Compound; Space group; Case; Method; Remark; Volume [Å³/atom]; experiment
trigonal SrMg2Bi2; P-3m1, No. 164; -; r²SCAN; -; 32; -
cubic MnCo7; Fm-3m, No. 225; -; DFT-LDA; doubtful; 10; -
monoclinic C6H11Cl3O2; P2_1/c, No. 14; at a pressure of 4 GPa; DFT-LDA; -; 8; C6H11Cl3O2 (P21/c) at ambient pressure: volume = 11.18 Å³/atom (203 K, diffraction)
orthorhombic CuB4O7; Cmcm, No. 63; -; r²SCAN; -; 7; -
monoclinic Ac3AuO6; P2/m, No. 10; -; r²SCAN; -; 17; -
L12 UTl3; -; -; r²SCAN; -; 27; volume = 25.76 Å³/atom (diffraction)
monoclinic Li4CaMg2Si2N6; C2/m, No. 12; -; r²SCAN; -; 10; -
NiPd2Zn; Fm-3m; -; r²SCAN; -; 13; -
monoclinic Zr2FeSi2; C2/m, No. 12; -; SG4; -; 16; -
tetragonal ScZrTi2As2; I4mm, No. 107; -; GGA-PBEsol; -; 17; -
orthorhombic Ni2Au2In3Sn; Pmm2, No. 25; -; PET-OMat-S (machine-learned potential); -; 19; -
tetragonal Ni2B; I4/mcm, No. 140; [001] axis strained uniaxially by +1.2%; HISS; -; 8; unstrained Ni2B (I4/mcm): volume = 8.82 Å³/atom (diffraction)
trigonal Au3Cu2; P-3m1, No. 164; -; r²SCAN; -; 17; -
monoclinic Cs3NaPu2I9; C2/m, No. 12; -; r²SCAN+U; -; 49; -
Lu4C3; I-43d; -; HISS; -; 16; -
monoclinic Ba(VO)2(AsO4)2; Cc, No. 9; -; r²SCAN+U; -; 13; -
Li7PuO6; R3; -; r²SCAN; -; 10; -
TaVSn; I4mm; -; r²SCAN; -; 17; -
monoclinic Co3TiS5; P2_1/c, No. 14; -; r²SCAN+rVV10; -; 15; -
orthorhombic RbLuZnS3; Cmcm, No. 63; -; r²SCAN+rVV10; -; 24; -
trigonal Hg2Cd4S3Se3; P3m1, No. 156; -; MACE-MPA-0+D3(BJ) (machine-learned potential); -; 27; -
AuInS2; Ibam; -; r²SCAN+rVV10; -; 24; -
tetragonal Na6AuBr8; I4/mmm, No. 139; -; r²SCAN+rVV10; -; 27; -
rhombohedral CoPd5; R32, No. 155; ε_biax = -2% in the (0001) plane; GGA-PBEsol; -; 14; -
monoclinic Zr4SnSb7; Pm, No. 6; -; r²SCAN; -; 24; -
ullmannite-type BiIrTe; -; -; r²SCAN+rVV10; -; 23; -
tetragonal CdBeSe2; I-42d, No. 122; -; r²SCAN; -; 22; -
monoclinic IrSiP3; Pc, No. 7; -; r²SCAN; -; 16; -
InAu2Bi; Pm; at 8 GPa; PET-OMat-S (machine-learned potential); doubtful: it relaxed to a cell whose proportions differ from the given one's by over 8%; 22; -
triclinic CuSbO3F; P-1, No. 2; -; r²SCAN+U; -; 12; -
orthorhombic CoMn2N3; Imm2, No. 44; -; r²SCAN; -; 11; -
hexagonal CeRh6Si4; P-6m2, No. 187; -; r²SCAN; -; 15; -